Computed values

Q: What does GGA-PBEsol give for pyrochlore lutetium dititanate (uniaxial [001] strain of +1%)?
A: The theoretical minimum direct band gap is 2.583 eV.

Q: What does r²SCAN give for a (10-17) slab of rhombohedral silver indium disulfide (AgInS2) (R-3m) (remark: perhaps lowered by a distortion)?
A: The surface energy γ is 0.42 J m-2.

Q: What does r²SCAN give for cubic Cr4MgAgSe8 (F-43m) (at 600 kelvin)?
A: The 100 × F_cubic/F_harmonic at classical thermal displacements is 27, the percentage contribution of four-phonon processes to the scattering of heat-carrying phonons is 13 and the Wigner coherence term as a percentage of total κL is 7.

Task: estimate the r²SCAN result for rhombohedral Cd2TlSbO6 (R3).
Answer: volume per atom 13.1 Å3/atom

Q: What does r²SCAN+rVV10 give for amorphous Zr0.92La0.08O1.63N0.22 (remark: a learned potential made the glass)?
A: The harmonic lattice specific heat CV at 100 K is 0.171 J/(g K), the harmonic lattice specific heat CV at 150 K is 0.269 J/(g K), the harmonic lattice specific heat CV at 200 K is 0.344 J/(g K), the harmonic lattice specific heat CV at 250 K is 0.399 J/(g K), the harmonic lattice specific heat CV at 300 K is 0.438 J/(g K) and the harmonic lattice specific heat CV at 400 K is 0.488 J/(g K).

Task: estimate the HSE result for F on O's site in Y4Ti3GeO14 (R-3m) (site 18h at 0.14 0.86 0.69) (remark: further charges may be stable).
Answer: (+1/0) CTL above the VBM 3.74 eV and (+1/0) CTL below the CBM 0.75 eV

Task: estimate the r²SCAN result for monoclinic Cu7Rh3La2 (P2/m).
Answer: N(EF) 0.39 per eV per atom

Task: estimate the r²SCAN result for monoclinic InPtBa3 (C2/m).
Answer: enthalpy of formation -0.59 eV/atom

Q: What does r²SCAN+U give for NaIn2PuBr6 (R3)?
A: The mean atoms-in-molecules (AIM) basin volume for Na is 9.8 Å^3, the mean atoms-in-molecules (AIM) basin volume for In is 35.3 Å^3, the mean atoms-in-molecules (AIM) basin volume for Pu is 21.5 Å^3 and the mean atoms-in-molecules (AIM) basin volume for Br is 42.3 Å^3.

Q: What does r²SCAN give for orthorhombic CoMn3Sc2 (Cmcm)?
A: The C44 is 61.1 GPa, the C55 is 64.5 GPa and the C66 is 54.0 GPa.

Task: estimate the HSE result for a Ni_Zn center in tetragonal ZnBeSi2P4 (I-4).
Answer: (+1/0) CTL above the VBM 0.06 eV, (+1/0) CTL below the CBM 1.91 eV, (0/−1) CTL above the VBM 1.17 eV and (0/−1) CTL below the CBM 0.80 eV

Task: estimate the r²SCAN result for rhombohedral HfMg2GeO6 (R3) (+3.6% axial strain along [0001] at fixed cross-section).
Answer: hole effective mass mh* harmonically averaged over directions 1.551 mₑ, elastic strain energy 9.952 meV per atom and uniaxial stress (+ tensile, − compressive) 8.772 GPa

Q: What does GGA-PBEsol give for chalcopyrite cadmium germanium diarsenide (under biaxial strain of +1.5% in the (110) plane, other dimensions fixed)?
A: The average distance from each atom to its closest neighbor is 2.513 Å, the minimum first-shell distance around As is 2.471 Å and the longest As bond length in the first coordination shell is 2.652 Å.

Task: estimate the MS2 result for tetragonal Ni2MoW (P4/mmm).
Answer: volume per atom 12.9 Å3/atom

Task: estimate the r²SCAN result for triclinic MgCuP2O7 (P-1) (at 600 kelvin).
Answer: κph 2.6 W/m-K, lattice thermal conductivity κl in the absence of isotopic disorder 2.6 W/m-K, lattice thermal conductivity κL for 100 nm grains 2.3 W/m-K, lattice thermal diffusivity 0.79 mm²/s, isochoric heat capacity per unit volume 3.32 MJ/(m³ K) and anharmonic phonon linewidth as a percentage of phonon frequency (weighted by heat capacity) 4.3

Task: estimate the MACE-MPA-0+D3(BJ) (machine-learned potential) result for barytocalcite CaBaC2O6.
Answer: volume per atom 13.5 Å3/atom
Experiment gives CaBaC2O6 (P21/m) a volume of 13.32 Å³/atom (diffraction).

Q: What does GGA-PBEsol give for a Ta_Rh center in cubic Rh3Nb (Pm-3m) (3.7% Ta-doped)?
A: The length of lattice vector a is 3.859 Å, the average distance from the dopant site to its 12 nearest neighbors is 2.760 Å and the relative change in mean atomic volume is 1.081 %.

Task: estimate the r²SCAN+SOC result for holes in PtSnSe4 (P2/m) (remark: The undoped crystal's own electrons and holes change the coefficient by 10 μV/K or more up to 10¹⁸ per cm³ at 600 K and up to 10¹⁹ at 900 K, and the second set's often at heavier doping and lower temperature too. Those values hang on the gap, and on giving electrons and holes the same relaxation time. r2SCAN usually makes a gap too narrow. HSE06 gives these bands a gap of 0.86 eV).
Answer: thermoelectric power (TEP) at 600 K with doping of 1e+18 per cubic centimetre 300 μV/K, thermoelectric power (TEP) at 600 K with doping of 1e+19 per cubic centimetre 340 μV/K, thermoelectric power (TEP) at 600 K with doping of 1e+20 per cubic centimetre 164 μV/K and thermoelectric power (TEP) at 600 K with doping of 1e+21 per cubic centimetre 56 μV/K

Q: What does HSE06+SOC give for n-type carriers in monoclinic KSbO2 (C2/c)?
A: The thermoelectric power (TEP) at 600 K with doping of 1e+18 per cubic centimetre is -526 μV/K, the thermoelectric power (TEP) at 600 K with doping of 1e+19 per cubic centimetre is -329 μV/K and the thermoelectric power (TEP) at 600 K with doping of 1e+20 per cubic centimetre is -148 μV/K.

Task: estimate the PBEsol+DMFT result for tetragonal NiPd2Co2 (I4mm).
Answer: largest persistent d-electron local moment in the paramagnet 1.318 Bohr magnetons, largest instantaneous d-shell moment m_inst 1.804 Bohr magnetons and quasiparticle mass renormalisation 3.092

Q: What does r²SCAN+rVV10 give for tetragonal TaRb2SBr5 (I4mm)?
A: The electron density-of-states effective mass is 3.1 mₑ, the effective density of states at the conduction band edge at 300 K is 1.4e+20 cm^-3, the ΔE to next CB is 0.67 eV, the mh* is 1.5 mₑ, the mdh* is 4.1 mₑ and the hole effective density of states (Nv) at 300 K is 2.1e+20 cm^-3.

Task: estimate the r²SCAN result for orthorhombic ReSc3O (1 1 0) (Cmcm).
Answer: work function 3.15 eV

Q: What does r²SCAN+rVV10 give for Pm-3n Nb3Ge(100) on P63mc BeO(10-10)?
A: The shortest film–substrate distance is 2.17 Å and the interface dipole (ID) is 0.309 eV.

Task: estimate the r²SCANh result for full-Heusler SnVFe2 (remark: in its own antiferromagnetic order).
Answer: total magnetic moment per atom 0.00 μB/atom